| Compound | Symmetry | System | Theory | Remark | Result | measured |
|---|---|---|---|---|---|---|
| tetragonal Pd7GaTe2 | #139 | - | r²SCAN | - | unscreened intraband plasma energy 3.30 eV; minimum Drude plasma frequency over polarization directions 3.09 eV; localised surface plasmon Q factor (−ε_1/ε_2) for 633 nm light 0.58; solar absorptance of an opaque sample 38 %; visible light transmittance of a 10 nm film 26 %; hyperbolic bandwidth 0.00 eV | - |
| Ca2MgAs2 | Cmc21 | O on As's site, site 4a at 0 0.18 0.75, in the growth that favours it most | r2SCAN+rVV10 with HSE06 band edges | - | formation energy at the VBM for charge state +1 0.70 eV; formation energy at the VBM for charge state 0 2.15 eV; formation energy at the VBM for charge state -1 3.76 eV; formation energy at the VBM for charge state -2 5.88 eV | - |
| tetragonal AgCd2GaSe4 | #121 | H(i) defect, at the chemical potential limit most favorable to the defect | r2SCAN+rVV10 with HSE06 band edges | further charges may be stable | defect formation energy with E_F halfway between the VBM and CBM 1.31 eV | - |
| orthorhombic BaZnTe2O7 | #40 | - | HSE | - | cell volume per atom 14.3 Å³ per atom | volume 14.12 Å³/atom (296 K, diffraction) |
| cubic ZnCd3Te4 | #215 | - | AM05 | doubtful: it includes the strain energy of another functional's geometry | enthalpy of mixing ΔH_mix from the F-43m end members CdTe and ZnTe 7.301 meV atom⁻¹ | - |
| orthorhombic Ca3MgCu3 | #63 | - | r²SCAN | - | Re(ε) at 633 nm -13; absorptive part ε_2 of the complex permittivity for 633 nm light 8.2 | - |
| (010)-oriented monoclinic Ca3Zn2Si4 surface | #12 | film thickness 4.1 Å | r²SCAN | - | mean nearest-neighbor separation 2.578 Å; height difference between the highest and lowest nuclei in the film 3.554 Å; minimum interatomic distance 2.354 Å | - |
| triclinic KCo2PdCl8 | #2 | - | r2SCAN+U+rVV10 shifted to the HSE06 gap | - | theoretical absorption threshold measured from the band-gap energy 0.18 eV; lowest photon energy with direct absorption coefficient α_dir ≥ 10 μm⁻¹ 2.07 eV; 589 nm absorption coefficient due to k-conserving transitions 12 per μm; η_max of an ideal 0.5 μm thick solar cell (direct transitions only) 25.5 % | - |
| SnAsTe3 | P21/m | - | r²SCAN | - | net magnetic moment μ 0.00 Bohr magnetons per atom | - |
| rhombohedral Mg2MnTeO6 | #146 | - | r2SCAN+U | - | E_form -2.20 eV/atom | - |
| HoPS4 | I41/acd | at 300 K | r²SCAN | - | phonon frequency below which 50% of the heat is carried 29 cm-1; phonon frequency below which 90% of the heat is carried 62 cm-1 | - |
| SrNi2P4 | Fddd | - | r²SCAN | - | root-mean-square displacement of Sr along one axis at 0 K 0.045 Å; root-mean-square displacement of Ni along one axis at 0 K 0.042 Å; root-mean-square displacement of P along one axis at 0 K 0.047 Å | - |